Ta2RhNiCu2Al2 (space group #115) | PET-OMat-S (machine-learned potential) | softest optical mode frequency at q = 0 (negative if unstable) 55.71 cm⁻¹
NiCu2 (space group I4/mmm), -0.8% uniaxial strain along [110] | MEAM (force field) | softest optical mode frequency at q = 0 (negative if unstable) 137.0 cm⁻¹
ordered Mg0.4Hg0.2Zn0.4Te (space group #160), under +4.5% shear between [0001] and [11-20] | PET-OMAD-S (machine-learned potential) | softest optical mode frequency at q = 0 (negative if unstable) 15.90 cm⁻¹
tin monoxide (space group #31), -1% (001) biaxial strain | rVV10 | softest optical mode frequency at q = 0 (negative if unstable) 94.48 cm⁻¹
ordered LiIn0.5Ga0.5Se2 (space group #121) | r2SCAN | softest optical mode frequency at q = 0 (negative if unstable) 69.55 cm⁻¹
Ga6AsP2Sb3 (space group #12) | PET-OMAD-S (machine-learned potential) | softest optical mode frequency at q = 0 (negative if unstable) 38.24 cm⁻¹
LiRhSi2O6 (space group #146) | CHGNet 0.3.0 (machine-learned potential) | softest optical mode frequency at q = 0 (negative if unstable) 237.3 cm⁻¹
C2Cl4S2 (space group #14) | optB88-vdW | softest optical mode frequency at q = 0 (negative if unstable) 28.46 cm⁻¹
rubidium potassium silver phosphide (RbKAgP) (space group #11) | SevenNet-l3i5 (machine-learned potential) | softest optical mode frequency at q = 0 (negative if unstable) 47.30 cm⁻¹
lanthanum cobalt nickel arsenide (LaCoNiAs2) (space group #119), -3% [001] uniaxial strain | r2SCAN (remark: doubtful: it relaxed to a cell whose proportions differ from the given one's by over 8%) | softest optical mode frequency at q = 0 (negative if unstable) 103.5 cm⁻¹
aluminum antimonide (space group #194), +2% (0001) biaxial strain | PBEsol | softest optical mode frequency at q = 0 (negative if unstable) 107.3 cm⁻¹
Sn6SiO8 (space group F-43m) | HISS | softest optical mode frequency at q = 0 (negative if unstable) -106.5 cm⁻¹
ScAl2N3 (space group P3m1), at 16 GPa | PBEsol | softest optical mode frequency at q = 0 (negative if unstable) 95.21 cm⁻¹
4H-silicon carbide (space group #186) | r2SCAN | softest optical mode frequency at q = 0 (negative if unstable) 199.8 cm⁻¹ | average electronic part of the relative permittivity 6.620 | zero-frequency electronic refractive index (directional average) 2.573 | birefringence (ne − no) 0.050 [lab value: electronic permittivity 6.78 (4-layer polytype, along c, fit to measured refractive indices), refractive index 2.64 (4H, at 600 nm); SiC (4-layer polytype, P63mc): size of the birefringence 0.0543 (doped, at 584 nm, interference fringes in a prism)]
Pt6SnPb5 intermetallic (space group #155) | PBEsol | softest optical mode frequency at q = 0 (negative if unstable) 53.04 cm⁻¹
Mg3In2 intermetallic (space group #164) | PET-MAD-S 1.6 (machine-learned potential) | softest optical mode frequency at q = 0 (negative if unstable) 53.73 cm⁻¹